| Compound | Symmetry | Case | Functional | Remark | Result | experiment |
|---|---|---|---|---|---|---|
| Cd3ZnSe4 | P-43m | - | r2SCAN + SOC | - | intrinsic σ/τ at 600 K 9.8e-05 ×10¹⁸ per Ω m s; intrinsic σ/τ at 900 K 0.0064 ×10¹⁸ per Ω m s | - |
| RbNaMgCl4 | P21/m | - | r2SCAN+rVV10 | - | energy above the ground-state hull 82 meV per atom; cohesive energy per atom 3.47 eV/atom; density ρ 2.34 g/cm^3 | - |
| Fe14GaAl | Cmmm | - | r²SCAN | - | density ρ 7.65 g/cm^3; E_compound − E_competing phases 23 meV per atom; cohesive energy per atom 4.55 eV/atom; density of states at the Fermi energy 0.54 per eV per atom | - |
| L10 CoPt | P4/mmm | +2.4% uniaxial strain along [110], other dimensions held | BEEF-vdW | - | net magnetization 1.2 μ_B/atom | unstrained CoPt (P4/mmm): net moment 1.2 μB/atom |
| Ba2Pd4CuGe3 | P-4m2 | - | r²SCAN | - | unscreened free-electron (Drude) plasma energy 4.39 eV; lowest unscreened intraband plasma energy over electric-field directions 3.00 eV; lowest plasmon excitation energy 12.06 eV; plasmonic figure of merit −ε′/ε″ at 633 nm 0.47; solar absorptance α_s (opaque) 39 %; visible light transmittance of a 10 nm film 42 % | - |
| PbTiO3 | C2/c | N on O's site, site 8f at 0.1 0.44 0.92 | HSE06 | - | charge-state transition level (2+/3+) referenced to the VBM 1.05 eV; charge-state transition level (2+/3+) under the CBM 2.80 eV | - |
| CaGe2VO6 | C2/c | - | r²SCAN | - | average spin moment per V atom including induced moments 2.91 μ_B | - |
| Y2Si | P-62m | - | r²SCAN | - | volume scaling exponent of the magnetic moment 0.16; bulk modulus (K) 69.9 GPa | - |
| Cmcm ScGe(010) on Pm-3m SrZrO3(110) | - | - | r2SCAN+rVV10 | - | shortest interatomic distance across the interface 1.99 Å; interfacial dipole energy 0.05 eV | - |
| AgH2F3 | C2/c | - | r²SCAN | - | energy above the ground-state hull 15 meV per atom; cohesive energy per atom 3.20 eV/atom; density ρ 4.53 g/cm^3 | - |
| Ga3Al3P4As2 | Pmm2 | - | PET-MAD-S 1.6 (machine-learned potential) | - | enthalpy of formation -0.6 eV/atom | - |
| Ba3Cu2O5 | Immm | - | r²SCAN | - | density ρ 6.33 g/cm^3; E_compound − E_competing phases 26 meV per atom; cohesive energy per atom 4.84 eV/atom | - |
| Ca2Rh6B | Fm-3m | - | r²SCAN | - | absorption cross section per particle volume (C_abs/V) for a small sphere immersed in water, 400 to 700 nm 19 μm²/μm³; absorption cross section per particle volume (C_abs/V) for a small sphere immersed in water, 700 to 1350 nm 2.9 μm²/μm³ | - |
| B1 NdS (100)/t-HfO2 (001) junction | - | - | r2SCAN+rVV10 | - | shortest interatomic distance across the interface 2.43 Å; interfacial dipole energy -1.59 eV | - |
| Ge3Sb4O12 | I-43d | - | r²SCAN | - | vib. free energy (50 K) 66 meV per atom; vib. free energy (100 K) 63 meV per atom; vib. free energy (200 K) 52 meV per atom; vib. free energy (298 K) 32 meV per atom; vib. free energy (600 K) -63 meV per atom; vib. free energy (1000 K) -244 meV per atom | - |
| orthorhombic magnesium germanium nitride | - | neutral vacant N site (Va_N) | r2SCAN+rVV10 | - | E_f(V_X) for the most electronegative element X 3.62 eV; change in net spin moment caused by a single vacancy 1 μ_B | - |
| rock-salt LaSe | Fm-3m | (100) surface | PBEsol | - | work function Φ 2.5 eV | - |
| rock-salt barium monoselenide | - | - | LAK | - | computed bandgap 2.5 eV | band gap 3.6 eV |
| tellurium | R-3 | at 300 K | r2SCAN+rVV10 | - | median free path ℓ of the phonons that carry heat 10 nm; median heat-carrier speed 1.3 km/s; τ_median of heat-conducting phonons 7.9 ps | - |
| AuGaSe2 | C2 | - | r2SCAN+rVV10 | - | energy above the ground-state hull 136 meV per atom; cohesive energy per atom 3.38 eV/atom; density ρ 6.97 g/cm^3; formation energy with SOC -0.307 eV/atom | - |
| tin(II) oxide carbodiimide | Pccn | N-on-O antisite defect (N_O) | HSE06 | further charges may be stable | acceptor ionization energy (−/0) 0.01 eV; charge-state transition level (−/0) under the CBM 1.98 eV | - |
| FeRh7 | Fm-3m | - | r²SCAN | - | g(E_F) 0.90 per eV per atom | - |
| gamma-copper divanadate | - | - | spin-polarised G0W0 from HSE06 | - | height of the lowest empty d state above the conduction band bottom from one-shot GW on top of HSE06 0.00 eV | - |
| cinnabar (mercury(II) sulfide) | - | Ni on the Hg site (Ni_Hg) | r2SCAN+rVV10 with HSE06 band edges | - | charge-state transition level (0/+) referenced to the VBM 0.37 eV; donor ionization energy (0/+) 1.84 eV; acceptor ionization energy (−/0) 1.69 eV; charge-state transition level (−/0) under the CBM 0.52 eV | - |